Crystal, Symmetry, System, Theory, Volume per atom [Å^3/atom], lab value
Ag4AlSn, "P4/mmm, No. 123", -, r2SCAN, 18, -
Sr7Os4O19, "C2/m, No. 12", -, r2SCAN, 13, -
SnZr3Se6Te2, "P3m1, No. 156", at a pressure of 4.5 GPa, rev-vdW-DF2, 24, -
Ca5V3O13, P63/m, -, r2SCAN, 14, -
Y2IrSi, "P2_1/m, No. 11", -, r2SCAN, 22, -
Zr2Ni7, "C2/m, No. 12", -, r2SCAN, 13, volume = 12.76 Å³/atom (diffraction)
La2HgS4, "C2/m, No. 12", -, r2SCAN, 29, -
Ta3NbAs4O4, "P1, No. 1", -, MACE-MPA-0 (machine-learned potential), 16, -
Bi4WO8Te, "Ima2, No. 46", -, r2SCAN, 16, -
Y3Te2, R-3m, -, r²SCAN+rVV10, 31, -
antimony tribromide (SbBr3), "P-1, No. 2", at a pressure of 4 GPa, r²SCAN+D3(BJ), 29, SbBr3 (P212121) at ambient pressure: volume = 34.39 Å³/atom (diffraction)
LiCO3, "R-3c, No. 167", -, LDA, 9, -